Calculated properties

Hf3SiO8 [I-42m], on the lattice of Hf3GeO8 | GAM | computed band gap E<sub>g</sub>: 4.52 eV
Rb<sub>2</sub>PdS<sub>2</sub> [Immm, no. 71], uniaxial strain ε = +1% along [100] | PBE0+SOC | computed band gap E<sub>g</sub>: 2.95 eV
Cs<sub>2</sub>MgS<sub>3</sub> [C2/m, no. 12] | DFT-HSE06 | computed band gap E<sub>g</sub>: 3.01 eV
BaVO3 [Cm] | DFT-HSE06 | computed band gap E<sub>g</sub>: 1.05 eV
MgV<sub>2</sub>Se<sub>4</sub> [C2/m, no. 12] | HISS (remark: doubtful: a missing or small moment may come from starting with too little spin, or none) | computed band gap E<sub>g</sub>: 0.36 eV
CuAlCr<sub>4</sub>S<sub>8</sub> [F-43m, no. 216] | DFT-HSE06 | computed band gap E<sub>g</sub>: 2.12 eV
Mg4IrAgGe2 [P-6m2] | DFT-HSE06 | computed band gap E<sub>g</sub>: 0.00 eV
Pd2TiTe6 [C2/m] | DFT-HSE06 | computed band gap E<sub>g</sub>: 0.00 eV
Y3Co7Cu2 [R-3m] | DFT-r2SCAN | computed band gap E<sub>g</sub>: 0.00 eV
AgZnGaSe<sub>3</sub> [I-42d, no. 122] | DFT-HSE06 | computed band gap E<sub>g</sub>: 1.49 eV
ordered Cd<sub>0.5</sub>Hg<sub>0.5</sub>S<sub>0.25</sub>Se<sub>0.75</sub> [P3m1, no. 156], (11-20) surface plane, film thickness 4.3 Å | DFT-PBEsol | computed band gap E<sub>g</sub>: 1.77 eV
CdZn<sub>6</sub>Si<sub>42</sub>P<sub>6</sub> [P-31m, no. 162] | DFT-HSE06 | computed band gap E<sub>g</sub>: 0.87 eV
Cs<sub>3</sub>Np<sub>3</sub>ZrSe<sub>8</sub> [R-3m, no. 166] | DFT-HSE06 | computed band gap E<sub>g</sub>: 1.26 eV
InC<sub>3</sub>Te [P-6, no. 174] | rev-vdW-DF2 | computed band gap E<sub>g</sub>: 0.00 eV
TcSi<sub>22</sub>O<sub>44</sub>(PO<sub>4</sub>) [C2, no. 5] | DFT-HSE06 | computed band gap E<sub>g</sub>: 3.28 eV
Sc<sub>2</sub>InAl<sub>3</sub>N<sub>6</sub> [Pm, no. 6] | GW (G₀W₀@HSE06) | computed band gap E<sub>g</sub>: 3.03 eV
c-zirconium(IV) nitride [I-43d, no. 220] | DFT-HSE06 | computed band gap E<sub>g</sub>: 1.55 eV; vs observed: band gap 1.6 eV (cubic Th3P4 type, direct; spectroscopy combined with theory, soft X-ray spectroscopy)
Ti<sub>8</sub>CN<sub>4</sub> [P-4m2, no. 115] | DFT-r2SCAN | computed band gap E<sub>g</sub>: 0.00 eV
ordered Ba<sub>0.5</sub>Ca<sub>0.5</sub>ZnIn [P-3m1, no. 164] | DFT-r2SCAN | computed band gap E<sub>g</sub>: 0.00 eV
Ba<sub>2</sub>Cr<sub>4</sub>As<sub>4</sub>N [Pmmm, no. 47], NM calculation | DFT-PBEsol | computed band gap E<sub>g</sub>: 0.00 eV
ScFe<sub>2</sub>AlO<sub>6</sub> [P4/mmm, no. 123] | DFT-r2SCAN | computed band gap E<sub>g</sub>: 0.00 eV
Cs<sub>3</sub>Cd<sub>2</sub>Cl<sub>7</sub> [I4/mmm, no. 139] | DFT-r2SCAN | computed band gap E<sub>g</sub>: 3.15 eV; vs observed: Cs3Cd2Cl7 (Ruddlesden-Popper n=2, I4/mmm): optical gap 4.7 eV (nanostructure, diffuse reflectance UV-vis)
Rb<sub>2</sub>O<sub>2</sub> (rubidium peroxide) [Immm, no. 71] | DFT-HSE06 | computed band gap E<sub>g</sub>: 3.39 eV
Ta<sub>6</sub>CN<sub>2</sub> [P-31c, no. 163] | r2SCAN+rVV10 | computed band gap E<sub>g</sub>: 0.00 eV
Hf3Ag2In2 [C2/m] | DFT-r2SCAN | computed band gap E<sub>g</sub>: 0.00 eV
MnZn<sub>12</sub> [Im-3, no. 204], cell parameters taken from MnAl<sub>12</sub> | DFT-PBEsol | computed band gap E<sub>g</sub>: 0.00 eV
Ta<sub>2</sub>AgGa<sub>5</sub> [P4/mmm, no. 123], cell parameters taken from Ta<sub>2</sub>AgAl<sub>5</sub> | r2SCAN+rVV10+SOC | computed band gap E<sub>g</sub>: 0.00 eV
ZnInGeAs<sub>3</sub> [Cm, no. 8], (010) surface plane, film thickness 6.1 Å | r2SCAN+D3(BJ)-ATM | computed band gap E<sub>g</sub>: 0.40 eV
MgCu2HfTe4 [I-42m], -3% biaxial strain in the (001) plane, other dimensions held | DFT-HSE06 | computed band gap E<sub>g</sub>: 1.70 eV
K<sub>2</sub>(H<sub>2</sub>O<sub>2</sub>)(C<sub>2</sub>O<sub>4</sub>) [C2/c, no. 15] | DFT-HSE06 | computed band gap E<sub>g</sub>: 5.38 eV
Tl<sub>2</sub>Ni<sub>3</sub>PtSe<sub>6</sub> [P-3m1, no. 164] | DFT-HSE06 | computed band gap E<sub>g</sub>: 0.94 eV
Ba2(O2)F6 [P-1] | DFT-HSE06 | computed band gap E<sub>g</sub>: 2.31 eV